G0W0@r2SCAN, with the vacuum from r2SCAN run on Ruddlesden-Popper Ba2SnO4 [I4/mmm], (001) surface finished: E_vac − E_VBM at the G0W0 level = 5.17 eV, surface EA (G0W0) = 0.36 eV
r2SCAN run on orthorhombic AgPSe [Pnma], selenium 3d core state, reference: 2H-NbSe2, in space group 194 finished: binding energy with respect to E_F = 54.20 eV, BE shift = 1.10 eV, initial-state BE shift = 0.79 eV, relaxation contribution to the binding energy shift = 0.31 eV
r2SCAN+rVV10 run on tetragonal FRb₅S₃ [P4/ncc] finished: density ρ = 3.36 g/cm³, cohesive energy per atom = 3.13 eV atom⁻¹
PBEsol run on tetragonal Gd₂O₂Sb [I4/mmm] finished: mean atomic volume = 20 Å3/atom
r2SCAN run on tetragonal gadolinium digermanate [P4₁2₁2] finished: ΔH_f = -2.8 eV atom⁻¹
r2SCAN run on K2S2O7 [C2/c] finished: mean atomic volume = 15 Å3/atom [experiment: volume = 14.95 Å³/atom (diffraction)]
r2SCAN run on monoclinic hafnium(IV) oxide, La-Li pair (La_Hf–Liᵢ) (remark: some electrons of La_Hf–Li_i(-1) may be the host's own) finished: acceptor ionization energy (0/-) = 4.76 eV
r2SCAN+rVV10 run on monoclinic AsHgP [Cm] finished: rigidity modulus = 20.9 GPa, Young's modulus E = 53.5 GPa, ν = 0.28, density ρ = 7.45 g/cm³, bulk modulus = 30.4 GPa, universal anisotropy index A^U = 3.3
r2SCAN+rVV10 run on MFM-300(V) (C₁₆H₈O₁₀V₂) finished: in-plane electron effective mass m*_ab = 40 m₀, electron effective mass along c = 3.1 m₀
PBEsol+DMFT run on rhombohedral Ag₅Co₂Ru₃ [R3̄m] finished: long-time d-shell moment in the paramagnet (maximum over sites) = 1.638 μB, maximum short-time (τ = 0) d-shell moment = 1.881 μB
r2SCAN run on orthorhombic Nb₁₄RhW [Cmmm] finished: principal EFG component V_zz at the W site = 21.6 ×10²¹ V/m², electric field gradient asymmetry η at the tungsten nucleus = 0.28, principal EFG component V_zz at the Rh site = -2.66 ×10²¹ V/m², electric field gradient asymmetry η at the rhodium nucleus = 0.54
r2SCAN run on orthorhombic CaGe [Cmcm] finished: resistivity ρ_a at T = 300 K = 34 uOhm cm, b-axis resistivity at 300 K = 72 uOhm cm, resistivity ρ_c at T = 300 K = 25 uOhm cm
r2SCAN run on Be/H-terminated diamond(110) finished: interfacial energy σ = 0.87 J/m2
HSE06 run on FrRbKH3 [C2/m] (remark: doubtful: it includes the strain energy of another functional's geometry) finished: mixing enthalpy with respect to P3̄m1 FrK₂H₃ and P3̄m1 FrRb₂H₃ = 2.613 meV/atom
r2SCAN+rVV10 run on triclinic LiNbRb₂S₄ [P1̄] finished: elastic stiffness C45 = 0.0 GPa, elastic stiffness C46 = 0.8 GPa, elastic stiffness C56 = 0.0 GPa
r2SCAN + spin-orbit coupling run on tetragonal BeCd₄S₅ [I4̄], holes finished: Seebeck coefficient at 900 K and a carrier concentration of 1e+18 cm⁻³ = 756 uV/K, Seebeck coefficient at 900 K and a carrier concentration of 1e+19 cm⁻³ = 558 uV/K, Seebeck coefficient at 900 K and a carrier concentration of 1e+20 cm⁻³ = 361 uV/K, Seebeck coefficient at 900 K and a carrier concentration of 1e+21 cm⁻³ = 171 uV/K
r2SCAN run on monoclinic IrLa₄Ni [C2/m] finished: elastic stiffness C44 = 13.3 GPa, elastic stiffness C55 = 16.2 GPa, elastic stiffness C66 = 14.1 GPa, elastic stiffness C15 = -6.1 GPa, elastic stiffness C25 = 1.3 GPa, elastic stiffness C35 = -6.0 GPa
PBEsol run on trigonal Co₄IrPt(101̄0) slab [P3̄m1], film thickness 6.8 Å finished: electronic density of states near the Fermi level (within about 0.2 eV) = 1.262 states/eV per atom, spin polarization near the Fermi level = -46.86 %, largest atomic spin magnetic moment = 1.967 μB
r2SCAN+rVV10 run on Nb₃Si₂(100) grown on HoAuSn(110) finished: shortest nearest-neighbor distance across the interface = 2.65 Å, interface dipole barrier = -0.59 eV
HSE06 + spin-orbit coupling run on monoclinic IrS₄Sb [C2/m], electron transport finished: Seebeck coefficient at 900 K and a carrier concentration of 1e+18 cm⁻³ = -764 uV/K, Seebeck coefficient at 900 K and a carrier concentration of 1e+19 cm⁻³ = -566 uV/K, Seebeck coefficient at 900 K and a carrier concentration of 1e+20 cm⁻³ = -370 uV/K, Seebeck coefficient at 900 K and a carrier concentration of 1e+21 cm⁻³ = -188 uV/K
r2SCAN+rVV10 run on Be(0001) bonded to NiSi₂(110) (fluorite structure) finished: work of separation = 2.52 J/m2, work of adhesion W_ad (at most 2γ_metal) = 2.52 J/m2, contact angle = 75 °, equilibrium interfacial distance d_0 = 1.93 Å
rVV10 run on Au2BrI [P-421m], +1% uniaxial strain along [110], other dimensions held finished: lowest optical phonon frequency at Γ (imaginary shown as negative) = 20.00 cm⁻¹
r2SCAN run on monoclinic ordered In₀.₇₅Al₀.₂₅N [Cm] finished: static dielectric constant κ = 12
r2SCAN+rVV10 run on monoclinic AgCl₂IPb [P2₁/m] finished: effective mass of holes in the b direction = 0.36 m₀, hole eff. mass (a direction) = 1.0 m₀
r2SCAN run on YCo2Sn2 [P21/m] finished: nearest-neighbour Co–Co distance = 2.37 Å, d_NN(Co–Sn) = 2.48 Å, d_NN(Y–Co) = 2.85 Å
r2SCAN run on orthorhombic BrCl₃Cs₂I₂Sn [Amm2] finished: mean atomic volume = 38 Å3/atom
r2SCAN run on orthorhombic elemental barium [Cmcm] finished: electric field gradient asymmetry η at the barium nucleus = 0.23
r2SCAN+rVV10 run on amorphous Hf37La31Al25Zr7 oxynitride with 22% N (remark: a learned potential made the glass; this method failed its lab check; its conductivities tend to be low) finished: thermal conductivity at 100 K from Allen-Feldman theory = 0.379 W/(m·K), thermal conductivity at 150 K from Allen-Feldman theory = 0.512 W/(m·K), thermal conductivity at 200 K from Allen-Feldman theory = 0.612 W/(m·K), thermal conductivity at 250 K from Allen-Feldman theory = 0.685 W/(m·K), thermal conductivity at 400 K from Allen-Feldman theory = 0.802 W/(m·K), thermal conductivity at 500 K from Allen-Feldman theory = 0.838 W/(m·K)
r2SCAN and r2SCAN+rVV10 run on C10H10BaO8S2 [C2/c] finished: static dielectric constant κ = 6
PBEsol run on tetragonal LuNaO₂ [I4₁/amd] finished: lowest optical phonon frequency at Γ (imaginary shown as negative) = 88.99 cm⁻¹, orientation-averaged phonon thermal conductivity at 300 K = 8.673 W/(m·K), phonon thermal conductivity κ_ph in the plane normal to c at 300 K = 9.554 W/(m·K), c-axis κ_lat at 300 K = 6.912 W/(m·K), mean κ_lat of the monoisotopic crystal at T = 300 K = 8.675 W/(m·K)
PBEsol run on monoclinic Al₂BiSbTe₄ [P2/m], external pressure of 2 GPa finished: lowest optical phonon frequency at Γ (imaginary shown as negative) = -35.82 cm⁻¹
r2SCAN+rVV10 shifted to the HSE06 gap run on monoclinic C₇H₅BrO₂ [C2/c] finished: E_onset (direct absorption, α = 1/μm) = 4.13 eV, theoretical absorption onset energy minus bandgap = 0.00 eV, E_onset (direct absorption, α = 10/μm) = 4.22 eV, direct optical absorption coefficient α at λ = 589 nm = 0.00 per μm, theoretical maximum power conversion efficiency of a 0.5 μm thick solar cell from direct absorption = 0.0 %